We ran DFT-PBEsol on LaMnTiGe₂(100) (I4̄m2) (4.1 Å slab) (remark: doubtful) and found that its workfunction is 3.5 eV.
When BeGa₂SiN₄ (I4̄2m) is calculated with DFT-r2SCAN, the atomic volume is 10 Å3/atom.
We ran r2SCAN with spin–orbit coupling on holes in Ti₂GeO₆ (Ibam) (remark: The holes are so heavy that they may hop rather than move in bands, which the calculation assumes) and found that its Seebeck coefficient S at T = 300 K and doping concentration 1e+18 cm⁻³ is 750 μV/K, its Seebeck coefficient S at T = 300 K and doping concentration 1e+19 cm⁻³ is 552 μV/K, its Seebeck coefficient S at T = 300 K and doping concentration 1e+20 cm⁻³ is 355 μV/K and its Seebeck coefficient S at T = 300 K and doping concentration 1e+21 cm⁻³ is 168 μV/K.
We ran r2SCAN+rVV10 with HSE06 band edges on a Bi-on-La antisite (Bi_La) in LaBi₃Se₆ (P2₁/m) (defect formation energy minimized over growth conditions) (remark: further charges may be stable) and found that its formation energy (E_F = E_g/2) is 0.17 eV.
We ran DFT-r2SCAN on SrLa2HfO6 (R3) and found that its √⟨u²⟩ per Cartesian component for Sr at 0 K is 0.039 angstrom, its √⟨u²⟩ per Cartesian component for La at 0 K is 0.034 angstrom, its √⟨u²⟩ per Cartesian component for Hf at 0 K is 0.029 angstrom and its √⟨u²⟩ per Cartesian component for O at 0 K is 0.060 angstrom.
When ZrCuGe₂ (P4/nmm) is calculated with DFT-PBEsol (remark: without LO-TO splitting), the highest optical phonon frequency at Γ is 253 cm^-1.
When Al2SiSe (I-42d) (at 300 K) is calculated with DFT-r2SCAN, the phonon frequency below which 50% of the heat is carried is 63 cm^-1 and the phonon frequency below which 90% of the heat is carried is 131 cm^-1.
When WRhIr₄ (Cmmm) is calculated with DFT-r2SCAN, the R at λ = 450 nm is 67 %, the R at λ = 550 nm is 69 %, the R at λ = 633 nm is 70 % and the R at λ = 650 nm is 70 %.
When CuCNSe (P6₃mc) (at the lattice parameters of CuCNS) is calculated with DFT-HSE06, the calculated minimum direct band gap is 3.151 eV and the median optical transition energy is 6.600 eV.
When elpasolite Cs₂KBiF₆ is calculated with DFT-HSE06, the ε_∞ is 2.24, the refractive index (RI) is 1.50, the birefringence is 0.000, the reflectivity below the band gap is 0.039 and the optical polarizability is 15.4 Å³ per formula unit.
When Pmc21 ScAlN2(110) on Fm-3m Pt(110) is calculated with r2SCAN+rVV10 (remark: this method missed its lab check), the film's out-of-plane static permittivity is 10.3.
We ran DFT-r2SCAN on CeAm₂O₆ (P3̄m1) and found that its electron occupation of the 5f subshell per americium atom is 5.9, its band center ε_5f − E_F of occupied Am states is -1.39 eV, its electron occupation of the 2p subshell per oxygen atom is 4.6 and its band center ε_2p − E_F of occupied O states is -3.21 eV.
We ran DFT-HSE06 on Ag₂B (P6₃/mmc) and found that its lowest q = 0 optical phonon frequency ν_opt (minus sign if imaginary) is 56.35 cm^-1.
We ran r2SCAN+rVV10 on BaLaAgTe3 (Cmcm) (at 300 K) and found that its median group velocity of heat-carrying phonons along the direction of highest thermal conductivity is 1.4 km/s and its median phonon scattering time for heat-carrying modes in the direction of best heat conduction is 8.8 ps.
We ran r2SCAN+U+rVV10 on NaTl₂MnCl₅ (Cmc2₁) and found that its V_zz at the Na nucleus is -1.14 ×10²¹ V/m², its asymmetry parameter η of the Na EFG tensor is 0.45, its Na quadrupolar coupling constant C_Q (absolute value) is 2.86 MHz, its highest-frequency Na NQR line is 1.48 MHz, its V_zz at the Mn nucleus is 1.86 ×10²¹ V/m² and its asymmetry parameter η of the Mn EFG tensor is 0.63.
When NaPb₂OsO₆ (P2₁/c) is calculated with DFT-r2SCAN, the saturation magnetisation μ_0M_s is 0.085 T and the electron spin polarisation at ε_F is 97 %.
We ran DFT-r2SCAN on HfAl₄C₄ (P3̄m1) and found that its EPC constant λ is 0.26, its partial λ of the lowest three phonon branches relative to λ_tot is 23 %, its superconducting T_c is 0.00 K, its anisotropic T_c is 0.10 K, its phonon-enhanced Sommerfeld coefficient is 2.3 mJ/(K² mol of formula units) and its density of states at the Fermi level for both spins is 0.09 per eV per atom.
We ran HSE06 on a learned potential's paths on Ba migration by the vacancy mechanism in Ba2CuO3 (Immm) (charge: 2, path: the easiest) and found that its E_mig is 1.38 eV.
We ran DFT-r2SCAN on pyrochlore Am₂Hf₂O₇ and found that its m(Am) is 5.41 Bohr magnetons.
We ran DFT-r2SCAN on YRh5Sb2 (Immm) and found that its calculated VBM–CBM gap is 0.0 eV.
When sodium tribromide (Pnma) is calculated with r2SCAN+rVV10, the ΔE_hull is 57 meV/atom, the energy of cohesion is 2.24 eV/atom and the calculated density is 3.48 g cm⁻³.
When NbNi₂Te₂Se (P2₁/m) is calculated with r2SCAN+rVV10, the bulk modulus K is 38 GPa.
When γ-disilver tungstate is calculated with DFT-r2SCAN, the atomic volume is 15 Å3/atom.
When SrCuGe₃ (I4mm) (at the lattice parameters of SrPdGe₃) is calculated with DFT-PBEsol, the bulk modulus K is 61 GPa.
We ran r2SCAN+rVV10 on Cs3RuCl7 (P4/mbm) and found that its formation energy from the elements is -1.7 eV/atom.
We ran DFT-r2SCAN on orthorhombic palladium monosilicide(001) (top layer Si, then Pd) and found that its surface formation energy is 1.5 J/m2.
We ran DFT-HSE06 on MgTaNi₂ (P4/mmm) and found that its atomic volume is 15 Å3/atom.
When Ba4LuRe2O12 (R-3m) is calculated with DFT-r2SCAN, the mean-field ordering temperature is 186 K, the asymptotic Curie temperature is 186 K and the magnon bandwidth W is 313 meV.
We ran r2SCAN and HSE06 on Mn(IO3)2 (P21) and found that its low-frequency dielectric constant is 8.
We ran DFT-HSE06 on ditellurium bromide (Pnma) and found that its calculated direct band gap is 0.94 eV, its calculated E_g (with SOC) is 0.84 eV and its calculated spin-orbit-corrected direct band-gap energy is 0.97 eV. Experimentally, Te2Br (phase not stated) has a band gap of 0.6 eV (single crystal, electrical conductivity vs temperature).
When zinc-blende SrO (F-43m) is calculated with B3PW91, the calculated minimum direct band gap is 5.072 eV, the Hill shear modulus is 16.32 GPa, the Hill-averaged Young's modulus is 45.09 GPa, the energy relative to the rock-salt phase is 163.5 meV/atom, the polycrystalline transverse sound velocity is 2.043 km/s and the Debye temperature from elastic constants is 245.1 K. When SrO (Fm-3m) is measured, the smallest direct gap is 5.79 eV (at X, at an unstated temperature, by optical measurements, on a single crystal) and the shear modulus is 58.7 GPa. When SrO (cubic, Fm-3m) is measured, the Young's modulus is 143 GPa (293 K, polycrystal average from single-crystal data). When SrO (rock salt, Fm-3m) is measured, the transverse speed of sound is 3.43 km/s (polycrystal) and the Debye temperature is 446 K (calorimetric, from very high temperature heat capacity).
We ran r2SCAN+SOC on the (10-10) surface of Hf2As (P-62m) (12.5 Å film) and found that its surface formation energy is 1.5 J/m2.